* CaB3O5(OH) in Pna2_1: r²SCAN largest component of the Pockels tensor 1.42 pm/V, maximum electro-optic figure of merit n³r 6.17 pm/V, max. EO figure of merit n³r/εr (εr parallel to the field) 0.88 pm/V
* La3CuO6 in P2/m, neutral O vacancy, site 2j at 0.5 0.25 0, O-rich: r²SCAN defect formation energy 2.35 eV
* Sr2MnMoO6 in C2/c: r²SCAN+U largest sphere-integrated spin magnetic moment 4.15 Bohr magnetons, stabilization energy of the best altermagnetic state over the best competing magnetic state -6.8 meV per magnetic atom; vs expt.: Sr2MnMoO6 (P21/c): ordered moment 4.17 μB (for Mn, 1.8 K, neutron powder diffraction)
* Cr4Al8Si3 in P-1: r²SCAN plasma energy ħω_p 0.85 eV, root-mean-square Fermi velocity 1.45 ×10⁵ m/s, ρλ 106 ×10⁻¹⁶ Ω m², lowest free-carrier plasma energy 0.77 eV, maximum plasma frequency 0.91 eV, best-axis ρλ 93.9 ×10⁻¹⁶ Ω m²
* CeVI6 in P-31m: r²SCAN+U+rVV10 shifted to the HSE06 gap computed absorption threshold measured from the band-gap energy 0.08 eV, direct optical absorption onset E_onset at 10 μm⁻¹ 1.89 eV, direct contribution to the absorption coefficient at 589 nm 10 per μm, theoretical maximum power conversion efficiency of a 0.5 μm thick solar cell from direct absorption 16.3 %
* LaCoRuGa2 in I-4m2: r²SCAN shortest Co–Ga bond length 2.42 Å, shortest Ru–Ga bond length 2.42 Å, shortest La–Co bond length 3.25 Å
* Ba2SiS3F2 in Pnma: r²SCAN+rVV10 mean atomic volume 22.1 Å3/atom
* ilmenite-type LiAsO3: GGA-PBEsol frequency of the lowest Γ-point optical mode (negative values denote imaginary frequencies) 199.8 cm⁻¹, directionally averaged lattice thermal conductivity κL at 300 K 19.38 W/(m·K), 300 K lattice thermal conductivity (LTC) transverse to the c axis 26.02 W/(m·K), c-axis κ_lat at 300 K 6.110 W/(m·K), isotropic average of the lattice thermal conductivity tensor at 300 K in the absence of isotopic disorder 19.46 W/(m·K)
* HfTi4Ir in C2/m: r²SCAN antiferromagnetic-to-paramagnetic transition temperature 63 K, MFA critical temperature Tc 91 K, magnon bandwidth 173 meV
* Y2PtS in Cmcm: r²SCAN G-modulus 45.6 GPa, E 119 GPa, Poisson's coefficient ν 0.30, ρ 7.64 g/cm^3, bulk modulus 98.7 GPa, elastic anisotropy index Aᵁ 0.96
* Sr4SbPO in I4mm, n-type conduction: r²SCAN + spin-orbit coupling Seebeck coefficient at 900 K and a carrier concentration of 1e+18 cm⁻³ -510 uV/K, Seebeck coefficient at 900 K and a carrier concentration of 1e+19 cm⁻³ -315 uV/K, Seebeck coefficient at 900 K and a carrier concentration of 1e+20 cm⁻³ -143 uV/K
* ZnSiP in C2/m: HSE06 + spin-orbit coupling undoped Seebeck coefficient at 300 K in the density-of-states scattering model -85 uV/K, undoped Seebeck coefficient at 600 K in the density-of-states scattering model -97 uV/K, undoped Seebeck coefficient at 900 K in the density-of-states scattering model -74 uV/K
* SrAg5 in P6/mmm, -1.5% equibiaxial strain in (11-20): GGA-PBEsol density of electronic states g(E) within roughly 0.2 eV on either side of the Fermi level 0.409 states/eV per atom, elastic strain energy 3.089 meV/atom, average in-plane stress (tensile positive) -1.680 GPa
* ScAl3C3 in P6_3/mmc, Sc_Al defect, 4f (1/3, 2/3, z) with z = 0.63, growth limit where the defect's ΔHf is lowest: r²SCAN with HSE06 band edges ΔHf (EF = E_VBM + Eg/2) 0.86 eV
* YAsS3 in Ama2: r²SCAN (remark: signs depend on the cell's orientation) second-order nonlinear coefficient d33 -10.4 pm/V, second-order nonlinear coefficient d32 -9.71 pm/V, second-order nonlinear coefficient d31 -6.13 pm/V
* LaMgSn6 in P4/mmm: r²SCAN number of 5p electrons per tin atom in filled states 2.6, band center ε_5p − EF of occupied Sn states -2.96 eV